r2SCAN+rVV10 predicts that C16H16ClNO2S [P-1] has a V/N of 9.7 Å³/atom.
r2SCAN predicts that Ca5Cd4Al [P4/mmm] has a V/N of 27.4 Å³/atom.
r2SCAN gives Zr6CuO [P-1] a V/N of 19.2 Å³/atom.
r2SCAN gives TlSbF4 [P2_1/c] a V/N of 17.8 Å³/atom. Experimentally, it has a volume of 18.04 Å³/atom (diffraction).
PET-MAD-S 1.6 (machine-learned potential) gives BeMg2Te2Se [Cm] a V/N of 27.5 Å³/atom.
PBEsol gives Ga3Al3N4Sb2 [P3m1] a V/N of 15.6 Å³/atom.
r2SCAN gives NdAlGe [I4_1md] a V/N of 22.3 Å³/atom.
r2SCAN gives Co7NiSi16 [Fm-3m] a V/N of 12.5 Å³/atom.
PET-MAD-S 1.6 (machine-learned potential) gives scheelite strontium tungstate [I4_1/a] (under uniaxial strain of +0.8% in the [110] direction) a V/N of 14.7 Å³/atom.
PET-OMat-S (machine-learned potential) gives In2Al4As5Sb [P3m1] a V/N of 26.6 Å³/atom.
revPBE+D3 predicts that o-terbium manganite has a V/N of 11.4 Å³/atom. As measured, it has a volume of 11.43 Å³/atom (diffraction).
r2SCAN+rVV10 predicts that KAgUTe3 [Cmcm] has a V/N of 32.6 Å³/atom.
r2SCAN+U predicts that CsBe2VF8 [R-3] has a V/N of 14.9 Å³/atom.
optPBE-vdW predicts that MnP-type palladium monogermanide (under 7.5 GPa pressure) has a V/N of 15.9 Å³/atom. As measured, PdGe (Pnma) at ambient pressure has a volume of 15.75 Å³/atom (diffraction).
r2SCAN+U gives MnTeO4 [P2/c] a V/N of 11.8 Å³/atom.
r2SCAN predicts that Ti3CN2 [Immm] has a V/N of 9.7 Å³/atom.